Computed values

r²SCAN gives TiMo in Pmmn a distance to the convex hull of 30 meV per atom, a crystal binding energy relative to isolated atoms of 5.25 eV/atom, a total density of states (TDOS) at EF of 0.94 per eV per atom, a Sommerfeld constant without mass enhancement of 4.42 mJ/(mol K²) and a ρ_calc of 7.42 g/cm3.

r²SCAN gives Cu4Se5S in Pmmn, orthorhombic a distance to the convex hull of 71 meV per atom, a crystal binding energy relative to isolated atoms of 3.23 eV/atom, a total density of states (TDOS) at EF of 0.64 per eV per atom, a Sommerfeld constant without mass enhancement of 15.2 mJ/(mol K²) and a ρ_calc of 5.86 g/cm3.

r²SCAN predicts that V2Ni9Ge in P4/mmm has a distance to the convex hull of 30 meV per atom, a crystal binding energy relative to isolated atoms of 4.79 eV/atom, a total density of states (TDOS) at EF of 0.79 per eV per atom, a Sommerfeld constant without mass enhancement of 22.4 mJ/(mol K²) and a ρ_calc of 8.87 g/cm3.

r²SCAN predicts that L21 SnFeRh2 has a distance to the convex hull of 53 meV per atom, a crystal binding energy relative to isolated atoms of 5.03 eV/atom, a total density of states (TDOS) at EF of 0.52 per eV per atom, a Sommerfeld constant without mass enhancement of 4.88 mJ/(mol K²), a ρ_calc of 10.52 g/cm3 and a formation enthalpy with spin-orbit coupling of -0.327 eV/atom.

r²SCAN+rVV10 predicts that InRbTe in Cmcm, orthorhombic has a distance to the convex hull of 9 meV per atom, a crystal binding energy relative to isolated atoms of 2.82 eV/atom, a total density of states (TDOS) at EF of 0.03 per eV per atom, a Sommerfeld constant without mass enhancement of 0.18 mJ/(mol K²), a ρ_calc of 4.71 g/cm3 and a formation enthalpy with spin-orbit coupling of -0.820 eV/atom.

r²SCAN gives Al6Pt4La in P-6m2, hexagonal a distance to the convex hull of 12 meV per atom, a crystal binding energy relative to isolated atoms of 5.49 eV/atom, a total density of states (TDOS) at EF of 0.38 per eV per atom, a Sommerfeld constant without mass enhancement of 9.9 mJ/(mol K²), a ρ_calc of 9.58 g/cm3 and a formation enthalpy with spin-orbit coupling of -1.097 eV/atom.

r²SCAN predicts that Zr2Co3Sn in P63/mmc has a distance to the convex hull of 117 meV per atom, a crystal binding energy relative to isolated atoms of 5.06 eV/atom, a total density of states (TDOS) at EF of 0.51 per eV per atom, a Sommerfeld constant without mass enhancement of 7.20 mJ/(mol K²), a ρ_calc of 8.24 g/cm3 and a formation enthalpy with spin-orbit coupling of -0.254 eV/atom.

r²SCAN gives Ga3InCa4 in Pmm2, orthorhombic a distance to the convex hull of 18 meV per atom, a crystal binding energy relative to isolated atoms of 2.94 eV/atom, a total density of states (TDOS) at EF of 0.42 per eV per atom, a Sommerfeld constant without mass enhancement of 7.84 mJ/(mol K²) and a ρ_calc of 3.74 g/cm3.

r²SCAN predicts that Pt2Y3 in P-3m1, trigonal has a distance to the convex hull of 29 meV per atom, a crystal binding energy relative to isolated atoms of 5.86 eV/atom, a total density of states (TDOS) at EF of 0.46 per eV per atom, a Sommerfeld constant without mass enhancement of 5.45 mJ/(mol K²), a ρ_calc of 8.85 g/cm3 and a formation enthalpy with spin-orbit coupling of -1.098 eV/atom.

r²SCAN gives HfPd in Cmcm a distance to the convex hull of 0.0 meV per atom, a crystal binding energy relative to isolated atoms of 5.92 eV/atom, a total density of states (TDOS) at EF of 0.57 per eV per atom, a Sommerfeld constant without mass enhancement of 2.68 mJ/(mol K²), a ρ_calc of 12.8 g/cm3 and a formation enthalpy with spin-orbit coupling of -0.687 eV/atom. In the lab, it shows a formation enthalpy of -134.8 kJ/mol, or -0.6986 eV/atom (high-temperature mixing calorimetry at 1400 K).

r²SCAN predicts that GaNi3Y2Ge4 in P-4m2, tetragonal has a distance to the convex hull of 29 meV per atom, a crystal binding energy relative to isolated atoms of 4.71 eV/atom, a total density of states (TDOS) at EF of 0.35 per eV per atom, a Sommerfeld constant without mass enhancement of 8.3 mJ/(mol K²) and a ρ_calc of 7.26 g/cm3.

r²SCAN predicts that Sn2Al2La5 in Cmce, orthorhombic has a distance to the convex hull of 85 meV per atom, a crystal binding energy relative to isolated atoms of 4.32 eV/atom, a total density of states (TDOS) at EF of 0.67 per eV per atom, a Sommerfeld constant without mass enhancement of 14.22 mJ/(mol K²), a ρ_calc of 5.52 g/cm3 and a formation enthalpy with spin-orbit coupling of -0.613 eV/atom.